Formula & Symmetry & Case & Method & Result & measured \\
\hline
AlB2-type ZrB₂ & P6/mmm, No. 191 & - & PBEsol & mean linear thermal expansion coefficient at 300 K 4.656 10⁻⁶/K; mean Grüneisen parameter at 300 K 1.330; heat capacity at constant pressure at 300 K 48.18 J/(mol K); entropy at 298.15 K 34.89 J/(mol K) & linear thermal expansion coefficient 6.83 10⁻⁶/K (C32), heat capacity 48.24 J/(mol K) (298.15 K, adiabatic calorimetry), standard entropy 35.9 J/(mol K) (298 K) \\
CuIr₃ & Pm3̄m, No. 221 & - & PBEsol & mean linear thermal expansion coefficient at 300 K 8.526 10⁻⁶/K; mean Grüneisen parameter at 300 K 2.697; heat capacity at constant pressure at 300 K 101.84 J/(mol K); entropy at 298.15 K 154.00 J/(mol K) & - \\
CsCl-type CaHg & Pm3̄m, No. 221 & - & PBEsol & mean linear thermal expansion coefficient at 300 K 21.19 10⁻⁶/K; mean Grüneisen parameter at 300 K 1.699; heat capacity at constant pressure at 300 K 51.04 J/(mol K); entropy at 298.15 K 95.84 J/(mol K) & - \\
zinc-blende AlP & F-43m & - & PET-OMAD-S (machine-learned potential) & mean linear thermal expansion coefficient at 300 K 2.843 10⁻⁶/K; mean Grüneisen parameter at 300 K 0.421; heat capacity at constant pressure at 300 K 41.46 J/(mol K); entropy at 298.15 K 42.98 J/(mol K) & linear thermal expansion coefficient 4.5 10⁻⁶/K (300 K), heat capacity 42.2 J/(mol K) (300 K), standard entropy 11.3 cal/(mol K) (298 K) \\
NaScS2 & R-3m & - & PBEsol & mean linear thermal expansion coefficient at 300 K 16.59 10⁻⁶/K; mean Grüneisen parameter at 300 K 1.428; heat capacity at constant pressure at 300 K 93.24 J/(mol K); entropy at 298.15 K 110.36 J/(mol K) & - \\
B3 BeTe & - & under 6 GPa pressure & PET-OMAD-S (machine-learned potential) & mean linear thermal expansion coefficient at 300 K 4.536 10⁻⁶/K; mean Grüneisen parameter at 300 K 0.695; heat capacity at constant pressure at 300 K 39.48 J/(mol K); entropy at 298.15 K 50.74 J/(mol K) & BeTe (zinc blende, F-43m) at ambient pressure: linear thermal expansion coefficient 7.66 10⁻⁶/K (300 K) \\
YGa2 & P6/mmm & - & PBEsol & mean linear thermal expansion coefficient at 300 K 12.92 10⁻⁶/K; thermal expansion coefficient across the c axis at 300 K 11.54 10⁻⁶/K; thermal expansion coefficient along the c axis at 300 K 15.68 10⁻⁶/K; mean Grüneisen parameter at 300 K 1.508; heat capacity at constant pressure at 300 K 73.35 J/(mol K); entropy at 298.15 K 112.02 J/(mol K) & - \\
Mg5Al3 & Amm2 & - & PBEsol & mean linear thermal expansion coefficient at 300 K 22.59 10⁻⁶/K; mean Grüneisen parameter at 300 K 1.744; heat capacity at constant pressure at 300 K 194.64 J/(mol K); entropy at 298.15 K 241.60 J/(mol K) & - \\
wolframite-type ScTaO₄ & - & - & PBEsol & mean linear thermal expansion coefficient at 300 K 3.706 10⁻⁶/K; mean Grüneisen parameter at 300 K 0.755; heat capacity at constant pressure at 300 K 113.04 J/(mol K); entropy at 298.15 K 107.82 J/(mol K) & - \\
half-Heusler ScNiSb & - & - & PBEsol & mean linear thermal expansion coefficient at 300 K 9.752 10⁻⁶/K; mean Grüneisen parameter at 300 K 1.598; heat capacity at constant pressure at 300 K 70.65 J/(mol K); entropy at 298.15 K 89.58 J/(mol K) & - \\
B2 ScIr & - & - & PET-OMAD-S (machine-learned potential) & mean linear thermal expansion coefficient at 300 K 8.538 10⁻⁶/K; mean Grüneisen parameter at 300 K 1.770; heat capacity at constant pressure at 300 K 47.10 J/(mol K); entropy at 298.15 K 63.68 J/(mol K) & - \\
NiRuAl₂ & Fm3̄m, No. 225 & - & PBEsol & mean linear thermal expansion coefficient at 300 K 9.059 10⁻⁶/K; mean Grüneisen parameter at 300 K 1.797; heat capacity at constant pressure at 300 K 90.28 J/(mol K); entropy at 298.15 K 96.92 J/(mol K) & - \\
half-Heusler ZrNiSn & F-43m & - & PET-OMAD-S (machine-learned potential) & mean linear thermal expansion coefficient at 300 K 9.203 10⁻⁶/K; mean Grüneisen parameter at 300 K 1.655; heat capacity at constant pressure at 300 K 71.34 J/(mol K); entropy at 298.15 K 94.86 J/(mol K) & linear thermal expansion coefficient 11 10⁻⁶/K (323 to 673 K, high-temperature X-ray diffraction) \\
zinc blende ZnSe & F4̄3m, No. 216 & - & PBEsol & mean linear thermal expansion coefficient at 300 K 7.408 10⁻⁶/K; mean Grüneisen parameter at 300 K 0.831; heat capacity at constant pressure at 300 K 47.54 J/(mol K); entropy at 298.15 K 72.32 J/(mol K) & linear thermal expansion coefficient 7.2 10⁻⁶/K (CVD), Grüneisen parameter 0.75 (high-temperature value, thermal expansion), heat capacity 49 J/(mol K) (sphalerite), standard entropy 68.1 J/(mol K) (α, 298.15 K, Knudsen effusion) \\
rock salt CaO & - & - & PET-OMAD-S (machine-learned potential) & mean linear thermal expansion coefficient at 300 K 12.08 10⁻⁶/K; mean Grüneisen parameter at 300 K 1.533; heat capacity at constant pressure at 300 K 43.12 J/(mol K); entropy at 298.15 K 41.36 J/(mol K) & linear thermal expansion coefficient 13 10⁻⁶/K (ceramic, 298 to 673 K, 96.3% dense), Grüneisen parameter 1.35 (300 K), heat capacity 42 J/(mol K) (single crystal, 298 K), standard entropy 38.1 J/(mol K) (lime, 298.15 K) \\
rock salt BaO & Fm3̄m, No. 225 & under 3 GPa pressure & PBEsol & mean linear thermal expansion coefficient at 300 K 10.29 10⁻⁶/K; mean Grüneisen parameter at 300 K 1.457; heat capacity at constant pressure at 300 K 47.46 J/(mol K); entropy at 298.15 K 70.92 J/(mol K) & BaO (Fm-3m) at ambient pressure: Grüneisen parameter 1.56, heat capacity 45.26 J/(mol K) (298 K), standard entropy 70.42 J/(mol K) (298 K); BaO (cubic, Fm-3m) at ambient pressure: linear thermal expansion coefficient 17.8 10⁻⁶/K \\
scheelite CaWO₄ & - & - & PBEsol & mean linear thermal expansion coefficient at 300 K 10.70 10⁻⁶/K; mean Grüneisen parameter at 300 K 1.065; heat capacity at constant pressure at 300 K 114.66 J/(mol K); entropy at 298.15 K 129.90 J/(mol K) & linear thermal expansion coefficient 14.1 10⁻⁶/K (scheelite, polycrystal, 298 to 1123 K, dilatometry), Grüneisen parameter 1.13 (tetragonal, 295 K, Hill average of single-crystal elastic constants), heat capacity 114.1 J/(mol K) (single crystal, 298.15 K, adiabatic calorimetry), standard entropy 126.4 J/(mol K) (scheelite, 298.15 K) \\
Sr₃Ga₃SiGe₂H₃ & R3, No. 146 & - & PBEsol & mean linear thermal expansion coefficient at 300 K 14.10 10⁻⁶/K; mean Grüneisen parameter at 300 K 1.208; heat capacity at constant pressure at 300 K 233.3 J/(mol K); entropy at 298.15 K 330.2 J/(mol K) & - \\
zinc-blende GaP & F-43m & - & PET-OMAD-S (machine-learned potential) & mean linear thermal expansion coefficient at 300 K 4.802 10⁻⁶/K; mean Grüneisen parameter at 300 K 0.625; heat capacity at constant pressure at 300 K 44.02 J/(mol K); entropy at 298.15 K 54.30 J/(mol K) & linear thermal expansion coefficient 5.3 10⁻⁶/K (zincblende, 300 K), Grüneisen parameter 0.76 (high-temperature value, thermal expansion), heat capacity 44.2 J/(mol K) (300 K), standard entropy 12.9 cal/(mol K) (sphalerite, 298 K, from cell with black phosphorus, emf) \\
rock salt ScAs & - & under 5 GPa pressure & PET-OMAD-S (machine-learned potential) & mean linear thermal expansion coefficient at 300 K 9.740 10⁻⁶/K; mean Grüneisen parameter at 300 K 1.483; heat capacity at constant pressure at 300 K 46.46 J/(mol K); entropy at 298.15 K 56.60 J/(mol K) & - \\
CoOsAl₂ & P4/mmm, No. 123 & - & PBEsol & mean linear thermal expansion coefficient at 300 K 7.836 10⁻⁶/K; mean Grüneisen parameter at 300 K 1.761; heat capacity at constant pressure at 300 K 90.56 J/(mol K); entropy at 298.15 K 100.40 J/(mol K) & - \\
MoW₃ & Fm3̄m, No. 225 & - & PET-OMAD-S (machine-learned potential) & mean linear thermal expansion coefficient at 300 K 5.215 10⁻⁶/K; mean Grüneisen parameter at 300 K 1.786; heat capacity at constant pressure at 300 K 95.28 J/(mol K); entropy at 298.15 K 130.16 J/(mol K) & - \\
CaMgS₂ & P4/mmm, No. 123 & - & PBE & mean linear thermal expansion coefficient at 300 K 22.18 10⁻⁶/K; mean Grüneisen parameter at 300 K 2.290; heat capacity at constant pressure at 300 K 96.44 J/(mol K); entropy at 298.15 K 119.40 J/(mol K) & - \\
zinc blende GaSb & F4̄3m, No. 216 & - & PBEsol & mean linear thermal expansion coefficient at 300 K 6.405 10⁻⁶/K; mean Grüneisen parameter at 300 K 0.724; heat capacity at constant pressure at 300 K 47.78 J/(mol K); entropy at 298.15 K 77.46 J/(mol K) & linear thermal expansion coefficient 6.3 10⁻⁶/K (300 K), Grüneisen parameter 0.75 (high-temperature value, thermal expansion), heat capacity 47.8 J/(mol K) (cubic, 300 K), standard entropy 18.18 cal/(mol K) (298.15 K) \\